Sr3LuRhO6 in R-3c, rhombohedral by r2SCAN => mean Bader charge (Sr) 1.58 e, mean Bader charge (Lu) 2.07 e, mean Bader charge (Rh) 1.18 e, mean Bader charge (O) -1.33 e
InAlSnF6 in Cm, monoclinic, holes by HSE06 + spin-orbit coupling => highest power factor over relaxation time (300 K) 18 ×10¹⁰ W/(m K² s), highest power factor over relaxation time (600 K) 19 ×10¹⁰ W/(m K² s), highest power factor over relaxation time (900 K) 16 ×10¹⁰ W/(m K² s)
Ba5Ho8Zn4O21 in I4/m by r2SCAN => vibrational free energy (50 K) 50 meV/atom, vibrational free energy (100 K) 48 meV/atom, vibrational free energy (200 K) 35 meV/atom, vibrational free energy (298 K) 14 meV/atom, vibrational free energy (600 K) -92 meV/atom, vibrational free energy (1000 K) -289 meV/atom
Ga4PAs2Sb in Amm2 by LDA => lowest optical phonon at the zone centre (negative if imaginary) 39.86 cm⁻¹
Al3Ge in Pm-3m, cubic by WC => density of states within about 0.2 eV of the Fermi level 0.434 states/eV per atom
Hf2GaC in P63/mmc, hexagonal by r2SCAN => electron phonon coupling lambda 0.29, three lowest branches share of lambda 36 %, superconducting temperature 0.00 K, superconducting temperature anisotropic 0.11 K, Sommerfeld coefficient with phonon enhancement 3.2 mJ/(K² mol of formula units), states of both spins at Fermi level 0.26 per eV per atom
Mg2Rh in Pnma, orthorhombic by r2SCAN => unscreened plasma energy of free electrons 4.60 eV, least unscreened plasma energy over polarisations 4.20 eV, lowest plasmon 14.15 eV, plasmonic quality −ε1/ε2 at 633 nm 0.57, sunlight absorbed by an opaque piece 38 %, daylight through a 10 nm film 35 %
Tl2SrGeO4 in Pmn21, orthorhombic by HSE06 => calculated layer band gap 3.59 eV
V3S4 in C2/m, monoclinic by time-dependent r2SCAN => main peak of electron energy loss by TDDFT 22.6 eV
SrPd6In6 in Immm, orthorhombic by r2SCAN => interband ε2 (3 eV) 9.6, interband ε2 (5 eV) 5.3
chalcopyrite CuAlS2 in I-42d by r2SCAN+D3(BJ) => calculated widest gap near the Fermi level 2.266 eV, calculated gap between filled and empty levels 2.266 eV; vs experimental value: band gap = 3.46 eV
ErMoO4F in P21/c, monoclinic, Zr substituting for Er (Zr(Er)) by r2SCAN with HSE06 band edges (remark: further charges may be stable; 4f levels left out) => transition level above valence band (+1/0) 3.78 eV, transition level below conduction band (+1/0) 1.45 eV
Fr2ZrS3 in Cmcm by r2SCAN+rVV10 => electrons per atom (filled shells, Zr 4d) 2.7, electrons per atom (filled shells, S 3p) 4.9, band centre from the valence band top (filled shells, S 3p) -1.48 eV
Na2Te5 in C2/m, monoclinic by PBEsol => lowest optical phonon at the zone centre (negative if imaginary) 16.77 cm⁻¹
orthorhombic BiTaO4(110)/trigonal SiO2(01-11) junction, fit 2 by r2SCAN+rVV10 with HSE06 band edges => valence offset (film less substrate) 0.860 eV, conduction offset (film less substrate) -2.79 eV
IrPt2Sb6 in P-31m, trigonal by r2SCAN => electrons per atom (filled shells, Sb 5p) 3.2, band centre from the Fermi level (filled shells, Sb 5p) -3.33 eV
In4Te3 in Pnnm by r2SCAN+rVV10 => shear modulus 18 GPa, Young's modulus 44 GPa
Cu7ZnAl4 in P-1, triclinic by r2SCAN => plasma frequency 6.84 eV, rms Fermi velocity 11.0 ×10⁵ m/s, resistivity times mean free path 12.1 ×10⁻¹⁶ Ω m², lowest plasma frequency 6.32 eV, highest plasma frequency 7.62 eV, resistivity times mean free path along best axis 10.1 ×10⁻¹⁶ Ω m²
LaP2 in Cc by r2SCAN => energy above hull 0.0 meV/atom, cohesive energy 4.84 eV/atom, density 4.78 g/cm³; vs experimental value: density = 4.86 g/cm³ (high-temperature LaAs2 type, single crystal)
Ag6(PF6)F6 in R-3, rhombohedral by r2SCAN => electrons per atom (filled shells, Ag 4d) 9.8, band centre from the Fermi level (filled shells, Ag 4d) -1.50 eV, electrons per atom (filled shells, P 3p) 0.8, band centre from the Fermi level (filled shells, P 3p) -9.01 eV, electrons per atom (filled shells, F 2p) 5.6, band centre from the Fermi level (filled shells, F 2p) -4.89 eV
Sc2HfZrP4 in P2/m by r2SCAN => wavelength (dip in reflectance) 670 nm, reflectance (dip in reflectance) 31 %
CaNbNO2 in I4cm, tetragonal by PBEsol => mean electronic relative permittivity 6.864, long-wavelength refractive index (mean over directions) 2.620
YAl3N4 in Cm, N vacancy, site 2a at 0.57 0 0.27, in the growth that favours it most by r2SCAN with HSE06 band edges (remark: further charges may be stable) => formation energy with Fermi level at valence band top (charge +3) -4.30 eV, formation energy with Fermi level at valence band top (charge +2) -3.63 eV, formation energy with Fermi level at valence band top (charge +1) -2.05 eV, formation energy with Fermi level at valence band top (charge 0) 0.56 eV, formation energy with Fermi level at valence band top (charge -1) 3.90 eV
BaIrSn in C2/m, monoclinic by r2SCAN => states at the Fermi level per eV per atom of its element (Ba 5d) 0.21, states at the Fermi level per eV per atom of its element (Ir 5d) 0.59, states at the Fermi level per eV per atom of its element (Sn 5s) 0.014, states at the Fermi level per eV per atom of its element (Sn 5p) 0.33
amorphous Si58Ge30Zr12 oxide by r2SCAN (remark: a learned potential made the glass) => static dielectric constant 5.241
HgCd7Te8 in F-43m, cubic by r2SCAN (remark: signs depend on the cell's orientation) => second-harmonic coefficient (d14) -102 pm/V
C6H11NO2 in Pna21, orthorhombic, pressurized to 8 GPa by M06-SX => calculated smallest direct gap 6.714 eV
Ca2SnBi5 in Cmmm, orthorhombic by r2SCAN+rVV10 => elastic constant (C11) 57.5 GPa, elastic constant (C12) 49.5 GPa, elastic constant (C13) 48.1 GPa, elastic constant (C22) 53.3 GPa, elastic constant (C23) 47.7 GPa, elastic constant (C33) 56.6 GPa
Cs4RbKBi2 in P-6m2, hexagonal by r2SCAN => volume 54.9 Å³ per atom
Cs3TlV2O8 in P-3m1 by r2SCAN => volume 18.8 Å³ per atom
zirconium lanthanum oxynitride glass (La/(Zr+La) = 0.05, N/(N+O) = 0.2) by r2SCAN+rVV10 (remark: a learned potential made the glass) => electronic dielectric constant 5.36, static dielectric constant 26.4
B37N35 in P1, triclinic by r2SCAN => magnetic moment 0.00 μB per atom